Computed values

Calculations on Ru2CoNiAl4 [I-4m2] with SevenNet-0 (machine-learned potential) yield a K0 of 174 GPa.

Experimentally, TiSi2 (Fddd) has a bulk modulus of 148.9 GPa (single crystal, Hill average of Nakamura's measured elastic constants). With r2SCAN+rVV10, we obtain for C49 TiSi2 a K0 of 138 GPa.

With r²SCAN, we obtain for Fe7GaTe8 [C2] a K0 of 15 GPa.

Calculations on Be2SnGeAs4 [I-4] with r²SCAN yield a K0 of 72 GPa.

Calculations on SrAg(SeO3)2 [C2/c] with r²SCAN yield a K0 of 47 GPa.

Calculations on Zr3CoGa5 [P-62m] with r²SCAN yield a K0 of 132 GPa.

Calculations on ordered Ta0.25Nb0.75NiSi [Pm] with r²SCAN yield a K0 of 225 GPa.

Calculations on Lu4Os7Ge6 [Im-3m] with r²SCAN yield a K0 of 188 GPa.